Calculated properties

[DFT (r2SCAN)] La2RhPtZn4 (Amm2, orthorhombic): cell volume per atom = 19.9 Å³ per atom
[PET-OMat-S (machine-learned potential)] CrCo3S4 (P-43m), +1% biaxial strain in the (001) plane: cell volume per atom = 17.3 Å³ per atom
[rev-vdW-DF2] ordered Bi2Te1.5S1.5 (Cm, monoclinic): cell volume per atom = 30.8 Å³ per atom
[DFT-PBEsol] Au2NiIn (I4/mmm, tetragonal): cell volume per atom = 16.1 Å³ per atom
[r2SCAN+rVV10] GaCl3 (gallium(III) chloride) (C2/m, monoclinic): cell volume per atom = 28.4 Å³ per atom [measured: volume = 29.31 Å³/atom (diffraction)]
[MACE-MPA-0 (machine-learned potential)] K2Cu (P6/mmm, hexagonal): cell volume per atom = 38.7 Å³ per atom
[GFN1-xTB (tight binding)] In2Al2BP5 (Cm, monoclinic), +2.4% (010) biaxial strain: cell volume per atom = 21.7 Å³ per atom
[r2SCAN+rVV10] C10H16Cl2N4O3 (P-1, triclinic): cell volume per atom = 9.8 Å³ per atom
[r2SCAN+rVV10] C8H8N2O4S2 (P2_1/c, monoclinic): cell volume per atom = 10.5 Å³ per atom [measured: volume = 11.02 Å³/atom (293 K, diffraction)]
[DFT (r2SCAN)] Y2FeNi3P4 (P-4m2, tetragonal): cell volume per atom = 14.3 Å³ per atom
[OFR2] ordered HfSb0.5As0.25P0.25 (P-3m1, trigonal): cell volume per atom = 20.7 Å³ per atom
[r2SCAN+rVV10] C21H13N3O2 (P-1, triclinic): cell volume per atom = 9.4 Å³ per atom